crystal, space group, case, functional, remark, result, observed
BaSrAuBi, #216, -, PBEsol+D3(BJ), -, formation energy -0.91 eV atom⁻¹, -
Ca4PdN2, #63, -, r²SCAN, -, energy above hull (E_hull) 66 meV per atom; crystal binding energy relative to isolated atoms 3.96 eV atom⁻¹; density 3.58 g cm⁻³, -
Ba4AsPO, Cmcm, -, r2SCAN+rVV10 shifted to the HSE06 gap, -, refractive index along the a axis at 589 nm 3.08; nb(589 nm) 3.21; refractive index for 589 nm light polarised parallel to the c-axis 3.07, -
SrZn(SeO3)2, #14, "neutral missing selenium atom (V(Se)), site 4e at 0.47 0.5 0.72, Se-rich", r²SCAN, "ends as another defect, in which one O atom has moved into the empty site", ΔM_tot 0.0 μB, -
stannite-type copper zinc tin selenide, -, -, GAM, without LO-TO splitting, top zone-centre optical mode 205 cm-1, "Cu2ZnSnSe4 (I-4): highest zone-centre phonon = 236 cm⁻¹ (powder, Raman)"
P-1 Mg2V2O7(01-1) on P63/mmc TlInS2(0001), -, -, r2SCAN+rVV10, -, work per unit area to separate the interface into two free surfaces 0.29 J/m2; smallest cross-interface atomic separation 2.77 Å; interfacial dipole energy 1.20 eV, -
RbTl5Br6, #12, -, r2SCAN+rVV10, -, NN Tl–Br separation 3.29 Å; NN Rb–Br separation 3.35 Å, -
Mg5MoRh6, #71, -, r²SCAN, -, bulk modulus 143 GPa, -